Calculated properties

formula & symmetry & expt. & method & remark & result \\
\hline
rhombohedral BiInO$_{3}$ (bismuth indium oxide) & R3c & - & hybrid DFT (HSE06) & - & computed minimum direct band gap 4.43 eV; computed band gap in the presence of spin-orbit coupling 3.81 eV; computed smallest direct gap including spin–orbit coupling (SOC) 3.99 eV \\
beta-SrCN$_{2}$ & - & - & hybrid DFT (HSE06) & - & computed minimum direct band gap 5.36 eV \\
triclinic Cs$_{2}$MoI$_{4}$Cl$_{2}$ & P$\bar{1}$ & - & r2SCAN+U+rVV10 & - & computed minimum direct band gap 0.46 eV; computed band gap in the presence of spin-orbit coupling 0.37 eV \\
trigonal Ba$_{3}$Ru$_{2}$O$_{10}$ (barium ruthenium oxide) & P3 & - & hybrid DFT (HSE06) & - & computed minimum direct band gap 2.23 eV \\
orthorhombic FeSeO$_{4}$ & Pmn2$_{1}$ & - & hybrid DFT (HSE06) & - & computed minimum direct band gap 2.77 eV \\
Tl3PmAc2S6 & C2/m & - & hybrid DFT (HSE06) & 4f levels left out & computed minimum direct band gap 2.81 eV; computed band gap in the presence of spin-orbit coupling 2.59 eV; computed smallest direct gap including spin–orbit coupling (SOC) 2.68 eV \\
Y2O2S & P63/mmc & - & DFT (r2SCAN) & - & computed minimum direct band gap 3.51 eV \\
triclinic Bi$_{6}$Zn$_{3}$Fe$_{4}$O$_{24}$ (bismuth zinc iron oxide) & P$\bar{1}$ & - & hybrid DFT (HSE06) & - & computed minimum direct band gap 1.07 eV; computed band gap in the presence of spin-orbit coupling 1.03 eV \\
monoclinic Np(HF$_{2}$)F$_{4}$ & C2/m & - & hybrid DFT (HSE06) & - & computed minimum direct band gap 3.74 eV \\
monoclinic CuPuBr$_{5}$ (copper plutonium bromide) & C2/c & - & r2SCAN+U+rVV10 & - & computed minimum direct band gap 0.37 eV; computed band gap in the presence of spin-orbit coupling 0.40 eV \\
orthorhombic Sb$_{2}$O$_{3}$ & Pccn & optical gap = 3.3 eV (orthorhombic), band gap = 3.32 eV (powder, UV-Vis diffuse reflectance) & hybrid DFT (HSE06) & - & computed minimum direct band gap 3.19 eV; computed band gap in the presence of spin-orbit coupling 3.18 eV; computed smallest direct gap including spin–orbit coupling (SOC) 3.18 eV \\
RbAgMnSe2 & Cmme & - & r2SCAN+rVV10 & - & computed minimum direct band gap 2.14 eV \\
orthorhombic Pb$_{2}$OClF & Cmme & - & hybrid DFT (HSE06) & - & computed minimum direct band gap 3.64 eV; computed band gap in the presence of spin-orbit coupling 3.39 eV; computed smallest direct gap including spin–orbit coupling (SOC) 3.47 eV \\
tetragonal Ba$_{4}$SbSe$_{2}$Br & I4/mmm & - & hybrid DFT (HSE06) & - & computed minimum direct band gap 1.14 eV; computed band gap in the presence of spin-orbit coupling 0.96 eV; computed smallest direct gap including spin–orbit coupling (SOC) 1.00 eV \\
orthorhombic MgTa$_{2}$N$_{4}$ (magnesium tantalum nitride) & Cmcm & - & hybrid DFT (HSE06) & - & computed minimum direct band gap 1.86 eV; computed band gap in the presence of spin-orbit coupling 1.29 eV \\
tetragonal In$_{2}$SnS (indium tin sulfide) & I$\bar{4}$2d & - & hybrid DFT (HSE06) & - & computed minimum direct band gap 0.21 eV; ρ$_{calc}$ 5.09 g/cm³ \\